* CaGeN2 (R-3m): r2SCAN volume 17.8 Å³/atom
* Bi2GeI2 (R-3m): optB86b-vdW volume 36.8 Å³/atom
* calcium cadmium antimonide (CaCd2Sb2) (P-3m1): PBEsol volume 27.9 Å³/atom [observed: volume = 28.44 Å³/atom (diffraction)]
* AlBO3 (C2/c): r2SCAN0 volume 7.3 Å³/atom [observed: AlBO3 (R-3c): volume = 7.91 Å³/atom (diffraction)]
* ordered InSb0.75As0.25 (P-43m): PBEsol volume 33.0 Å³/atom
* lutetium palladium silicide (LuPd2Si2) (I4/mmm): PBEsol volume 16.2 Å³/atom
* scandium lead carbide (Sc3PbC) (Pm-3m): MS2 volume 18.9 Å³/atom
* yttrium gold oxide (YAuO2) (R-3m): r2SCAN volume 16.5 Å³/atom
* barium fluoride (P4/nmm): r2SCAN volume 18.1 Å³/atom [observed: BaF2 (Fm-3m): volume = 19.86 Å³/atom (diffraction)]
* mercury manganese sulfide (HgMnS2) (R3m): r2SCAN+rVV10 volume 23.3 Å³/atom
* purple plague (AuAl2) (Fm-3m): r2SCAN volume 18.1 Å³/atom [observed: volume = 18.00 Å³/atom (diffraction)]
* D022 titanium trialuminide, at 1.5 GPa: PBE volume 15.7 Å³/atom